Computed values

LuHgSeBr (space group Cmcm) by HSE06 => calculated E_g^dir 1.49 eV
rubidium hexafluoroantimonate (RbSbF6) (space group R-3) by HSE06 => calculated E_g^dir 7.84 eV
TlCdCl3 (space group Pnma) by HSE06 => calculated E_g^dir 4.38 eV
KTeS (space group I-42d) by HSE06 => calculated E_g^dir 1.60 eV
YBS3 (space group R32) by HSE06 => calculated E_g^dir 3.20 eV
K3Au3Sb2 (space group R-3m) by HSE06 => calculated E_g^dir 1.42 eV
α-cadmium uranate by HSE06 => calculated E_g^dir 3.80 eV
LiOsO4 (space group C2/m) by HSE06 => calculated E_g^dir 1.47 eV
KNaBaH4 (space group I4mm) by HSE06 => calculated E_g^dir 4.45 eV
AlSiAs (space group Pnma) by HSE06+D3 => calculated E_g^dir 1.41 eV, density 3.34 g/cm^3
double perovskite Ca2LuSbO6 by r2SCAN => calculated E_g^dir 4.65 eV
Li4CeGe2 (space group R-3m) by HSE06 => calculated E_g^dir 0.82 eV
BaYCuSe3 (space group Cmcm) by r2SCAN+rVV10 => calculated E_g^dir 1.44 eV
CsCuCl2 (space group P3221) by HSE06 => calculated E_g^dir 3.46 eV
Zn3Se3·8H2O (space group P21) by r2SCAN+rVV10 => calculated E_g^dir 2.64 eV
LuBiO3 (space group R-3) by HSE06 => calculated E_g^dir 4.24 eV
KVO2 (space group I-42d) by r2SCAN+U => calculated E_g^dir 0.67 eV
NaFeMoO5 (space group C2/c) by r2SCAN => calculated E_g^dir 0.98 eV
ordered KI0.5Cl0.5 (space group P4/mmm) by HSE06 => calculated E_g^dir 4.47 eV
SnGe2S6 (space group Ccce) by HSE06 => calculated E_g^dir 2.14 eV
strontium aluminum tantalate (Sr2AlTaO6) (space group I4/m) by PBE => calculated E_g^dir 3.67 eV
SiCH2Br2 (space group Cc) by HSE06 => calculated E_g^dir 5.27 eV
TlTaO3 (space group R3m) by HSE06 => calculated E_g^dir 2.32 eV
RbTaN2 (space group I-42d) by PBE => calculated E_g^dir 2.41 eV [measured: RbTaN2 (Pbca): band gap = 2.5 eV (powder, diffuse reflectance)]
Sn2Ta2O7 (space group Cc) by HSE06 => calculated E_g^dir 2.58 eV
La2AlO3N (space group I4mm) by r2SCANh => calculated E_g^dir 2.20 eV, density 6.75 g/cm^3, energy above the convex hull of competing phases 44 meV/atom
(H3O)Sr(HSO4)(SO4) (space group P-1) by r2SCAN+rVV10 => calculated E_g^dir 6.52 eV
BaTaO3F (space group Cmc21) by HSE06 => calculated E_g^dir 5.93 eV
PrHoO2Te (space group I4mm) by r2SCAN (remark: 4f levels left out) => calculated E_g^dir 2.65 eV
K2Cu2TiSe4 (space group P42/mcm) by HSE06 => calculated E_g^dir 2.31 eV
full-Heusler Ru2TiSn by r2SCAN+rVV10 => calculated E_g^dir 0.24 eV
NaCoS2 (space group C2/c) by HSE06 => calculated E_g^dir 1.96 eV